First-principles data

## Ba2CoSbO6 (C2/c)
PBE+U results
calculated least direct gap: 1.00 eV

## romarchite (tin(II) oxide), two-dimensional crystal, 2 monolayers
DFT (LDA) results
cleavage energy: 0.56 J/m2

## LaBi3S6 (P2_1/c)
r²SCAN+rVV10 results
lowest optical vibration at Γ: 31 cm⁻¹
highest vibration at Γ, with the longitudinal shift: 307 cm⁻¹
mean frequency of the polar vibrations: 88 cm⁻¹

## YRu3Si2 (P6/mmm)
r²SCAN, from the Fermi surface results
mean plasma frequency: 5.46 eV

## chalcopyrite BeCN2 (I-42d)
an optimally tuned hybrid (PBE-based) results
calculated excess of the least direct gap over the band gap, by the optimally tuned hybrid: 0.00 eV
tuned share of exact exchange at short range: 29.5 %
spread of the Wannier function that it's tuned on: 1.12 Å²

## NbMoSe4 (Cm), sheet, 2 layers
PBE+D3(BJ) results
cleavage energy: 0.67 J/m2

## antifluorite Li2S (Fm-3m)
AM05 results
volume: 15.4 Å³/atom
lab value: volume = 15.62 Å³/atom (diffraction)

## GePH (P2_13)
DFT (r2SCAN) results
net moment: 0.00 μB/atom

## D022 TaAl3 (I4/mmm)
DFT (r2SCAN) results
elastic constant C33: 301.9 GPa
elastic constant C44: 117.2 GPa
Drude plasma energy (mean over directions): 1.903 eV
Drude plasma energy (in the basal plane): 1.874 eV
Drude plasma energy (along c): 1.961 eV
resistivity times mean free path, ρλ (mean over directions): 56.27 10⁻¹⁶ Ω m²

## Lu2RhIr (Fm-3m)
phonons alone in r²SCAN, at 300 K results
mean free path of electrons at 300 K: 50.0 nm

## Ti2Ag2Al (I4/mmm)
DFT (r2SCAN) results
volume: 16.7 Å³/atom

## La3Po4 (I4_1/amd)
DFT (r2SCAN) results
remark: the magnetic order is undecided
net moment: 0.11 μB/atom

## AgCuI2 (P4/nmm)
r²SCAN, averaged at 300 K results
mean hole mass: 1.34 mₑ

## RbLaO2 (R-3m), under 7.5 GPa pressure
HSE06@PBE results
calculated band gap: 4.67 eV

## Ba2HfPbO6 (P4/mmm), (001) plane strained biaxially by +1.5%
DFT (LDA) results
calculated smallest direct gap: 0.792 eV

## InGa5PAs5 (P3m1), substitutional silicon impurity at the arsenic site (SiAs) (site 4 of 5), 1 out of 15
PET-OMat-S (machine-learned potential) results
substitution energy: 1.07 eV

## CaSnO3 (R-3)
r²SCAN+rVV10 results
net moment: 0.00 μB/atom

## K6CrMoO7F4 (P3m1)
DFT (r2SCAN) results
net moment: 0.00 μB/atom

## ordered Hf0.5Zr0.5Si (P2_1/m), (010) surface plane, 7.6 Å thick film
PW91 results
density of states within about 0.2 eV of the Fermi level: 0.468 states/eV per atom

## CsAgCuF5 (C2/c)
DFT (r2SCAN) results
energy of formation: -1.98 eV/atom

## Mn2SeS (R-3m)
r²SCAN+rVV10 results
net moment: 0.00 μB/atom

## YGaN2 (P3m1)
DFT (PBEsol) results
elastic constant C33: 180.6 GPa
elastic constant C44: 29.97 GPa
Poisson's ratio (Hill average): 0.368
longitudinal speed of sound in a polycrystal: 5.800 km/s
transverse speed of sound in a polycrystal: 2.652 km/s
elastic Debye temperature: 364.1 K

## CaMnZnP2 (P2/m)
r²SCAN, averaged at 300 K results
mean hole mass: 0.90 mₑ

## IrAsP (P2_1/c)
DFT (r2SCAN) results
volume: 16.4 Å³/atom